Within r²SCAN+U, UCs2Cl5F in Cm, no. 8 is found to have a hole effective density of states (Nv) at room temperature of 8e+20 cm⁻³, an energy separation to the next valence band of the same spin of 0.09 eV and an energy separation between the spin-up and spin-down valence-band maxima of 1.81 eV. SnPdMgLi in F-43m, no. 216 was studied in HISS, where its V/N equals 17 A^3/atom. Measurements on it find a volume of 16.54 Å³/atom (diffraction). Within HSE06+SOC, ScTlS2 in P63/mmc, no. 194 is found to have a 900 K intrinsic carrier concentration of 4.4e+16 cm⁻³. Within r²SCAN+rVV10, Al2ZrSi (100) in I4/mmm, no. 139 (5.7 Å film) (remark: doubtful) is found to have a near-Fermi-level density of states (DOS, window half-width ≈ 0.2 eV) of 0.503 states/eV per atom. Bi2InLiCs2 in Ibam, no. 72 was studied in HSE06, where its calculated bandgap equals 0.8 eV. Within r2SCAN, ordered MgMnSi0.75Ge0.25 in I4mm, no. 107 (+1.5% uniaxial strain along [110]) (remark: not the ground state; doubtful: the cells may be in different spin or electronic states, so their differences needn't come from the stated change) is found to have an average strain perpendicular to the loading direction of 1.282 %. Lu3Cu4Ge4 in Immm was studied in r2SCAN, where its free-carrier plasma frequency equals 3.30 eV, its root mean square (RMS) electron velocity on the Fermi surface equals 6.28 ×10⁵ m/s, its ρ_0λ product equals 30.1 ×10⁻¹⁶ Ω m², its minimum unscreened plasma frequency equals 2.63 eV, its ħω_p (max) equals 4.04 eV and its ρ × λ (best axis) equals 22.0 ×10⁻¹⁶ Ω m². Within r2SCAN, Au3Cu2Pd3 in Immm, no. 71 is found to have an electric field gradient V_zz at Cu of -0.94 ×10²¹ V/m², a Cu quadrupolar asymmetry parameter η_Q of 0.06, a magnitude of the Cu quadrupole coupling constant of 4.98 MHz and a highest zero-field quadrupole resonance frequency of the Cu nuclei of 2.49 MHz. IrNbSi in F-43m, no. 216 was studied in LDA, where its second-order elastic constant C44 equals 109.5 GPa, its Poisson's ratio (Voigt–Reuss–Hill average) equals 0.324, its longitudinal wave velocity of the polycrystalline aggregate equals 5.783 km/s, its v_t (polycrystal) equals 2.953 km/s and its Debye temperature from elastic constants equals 385.5 K. Within r2SCAN, Zr4ON3F5 in P21/c, no. 14 is found to have a calculated bandgap of 2.8 eV. Sn2Ag2Sr2Ba in R-3m, no. 166 was studied in r2SCAN, where its magnitude of the Sr quadrupole coupling constant equals 22.3 MHz, its highest zero-field quadrupole resonance frequency of the Sr nuclei equals 3.72 MHz, its electric field gradient V_zz at Ag equals 15.7 ×10²¹ V/m², its Ag quadrupolar asymmetry parameter η_Q equals 0.00, its electric field gradient V_zz at Sn equals 0.13 ×10²¹ V/m² and its Sn quadrupolar asymmetry parameter η_Q equals 0.00. SrSc2O4 (strontium scandate) in C2/c, no. 15 was studied in HSE06, where its calculated smallest valence-to-conduction band separation at the same k-point equals 5.85 eV and its calculated band gap with SOC equals 5.82 eV. Sr3P4 in Fdd2, no. 43 was studied in r²SCAN and r²SCAN+rVV10, where its n_a equals 3.099, its refractive index for light polarized along the b axis equals 2.844 and its index of refraction for c-polarized light equals 2.705. Within HSE06, the S vacancy in ordered Cd0.8Zn0.2S in R3m, no. 160 (site 3a at 0 0 0.45) (remark: further charges may be stable) is found to have a (+2/0) transition level above the valence band of 1.70 eV and a (+2/0) transition level below the conduction band of 0.50 eV. PdAgO2 in Pmmm, no. 47 was studied in PBEsol (remark: doubtful: two programs disagree under PBEsol; without LO-TO splitting), where its highest Γ-point phonon frequency equals 548 cm-1. RhAs2O6 in C2/m, no. 12 was studied in r2SCAN, where its energy above hull (E_hull) equals 62 meV per atom, its cohesive energy equals 4.23 eV/atom and its density equals 6.25 g/cm³. Within HSE06+SOC, n-type carriers in Sc3RbF10 in Pmma, no. 51 is found to have a thermopower at 900 K for a doping level of 1e+18 cm⁻³ of -811 μV K⁻¹, a thermopower at 900 K for a doping level of 1e+19 cm⁻³ of -612 μV K⁻¹, a thermopower at 900 K for a doping level of 1e+20 cm⁻³ of -414 μV K⁻¹ and a thermopower at 900 K for a doping level of 1e+21 cm⁻³ of -219 μV K⁻¹. Ga3Zn5 in Cmmm, no. 65 was studied in r2SCAN (remark: elastically unstable), where its C44 equals -2.1 GPa, its C55 equals -5.2 GPa and its C66 equals -3.7 GPa. AlGeS in R-3m, no. 166 was studied in r²SCAN+SOC (remark: The undoped crystal's own electrons and holes change the coefficient by 10 μV/K or more up to 10¹⁸ per cm³ at 600 K and up to 10¹⁹ at 900 K, and the second set's often at heavier doping and lower temperature too. Those values hang on the gap, and on giving electrons and holes the same relaxation time. r2SCAN usually makes a gap too narrow. HSE06 gives these bands a gap of 0.78 eV), where its S (undoped, 300 K) equals 265 μV K⁻¹, its S (undoped, 600 K) equals 65 μV K⁻¹ and its S (undoped, 900 K) equals 18 μV K⁻¹. γ2-Zn3Au was studied in r2SCAN, where its square root of the Fermi-surface average of v_F² equals 6.79 10⁵ m/s. Within PET-OMat-S (machine-learned potential), Cr2YGeSi in I4mm, no. 107 (remark: not the ground state) is found to have a formation energy per atom of -0.4 eV/atom. Within PBEsol, InMgSrK in F-43m, no. 216 is found to have a formation energy per atom of 0.0 eV/atom. Within HSE06, NaCl-type tin monoselenide (remark: without spin-orbit coupling) is found to have a calculated bandgap of 0.0 eV. When SnSe (orthorhombic distorted rock salt) is measured, the band gap is 0.9 eV (300 K, indirect). Within r²SCAN+rVV10 with HSE06 band edges, the vanadium vacancy in VAg3Se3S in R3m, no. 160 is found to have a (+1/-1) transition level above the valence band of 0.45 eV, a (+1/-1) transition level below the conduction band of 1.10 eV, a (-1/-2) double acceptor level above the valence band of 1.05 eV and a (-1/-2) double acceptor level below the conduction band of 0.50 eV. Within r²SCAN+U, Ni3(AsO4)2 (nickel(II) arsenate) in P-1, no. 2 is found to have an rms displacement of O along the a axis at 298 K of 0.077 Å, an RMS atomic displacement (O, b axis, 298 K) of 0.077 Å and an O c-axis RMS displacement at 298 K of 0.084 Å. Ni7Nb2 in C2/m, no. 12 was studied in r2SCAN, where its C46 equals 10.4 GPa. Within MACE-MPA-0 (machine-learned potential), Ni2V in Cmcm, no. 63 is found to have a Hill-averaged shear modulus G_H of 74.94 GPa, a VRH Young's modulus of 199.3 GPa, a frequency of the highest optical mode at Γ in the computed cell of 234.0 cm-1, a Poisson's ratio (Voigt–Reuss–Hill average) of 0.330, a longitudinal wave velocity of the polycrystalline aggregate of 6.063 km/s and a v_t (polycrystal) of 3.054 km/s. ZrIrSb in F-43m was studied in r2SCAN, where its average on-site IFC (Zr) equals 211 N/m, its average on-site IFC (Ir) equals 204 N/m and its average on-site IFC (Sb) equals 186 N/m. Within PBEsol, CsCl-type IrHf (211) is found to have a specific surface energy of 1.8 J/m2. Within r²SCAN+rVV10, FrSbCl4 in C2/m, no. 12 is found to have a CBM effective mass of 1.70 m_e. Within r²SCAN+SOC, electrons in Sc4Te5S in C2/m (remark: The undoped crystal's own electrons and holes change the coefficient by 10 μV/K or more up to 10²⁰ per cm³ at 300 K, up to 10²¹ at 600 K and up to 10²¹ at 900 K, and the second set's often at heavier doping and lower temperature too. Those values, of which some even have their sign reversed, hang on the overlap, and on giving electrons and holes the same relaxation time. r2SCAN can close a real gap) is found to have a largest ratio of power factor to scattering time at 600 K of 5.9 ×10¹⁰ W/(m K² s) and a largest ratio of power factor to scattering time at 900 K of 8.6 ×10¹⁰ W/(m K² s). Within HSE06, Sn3Ca9O2 in P-3m1, no. 164 is found to have a calculated smallest valence-to-conduction band separation at the same k-point of 0.63 eV.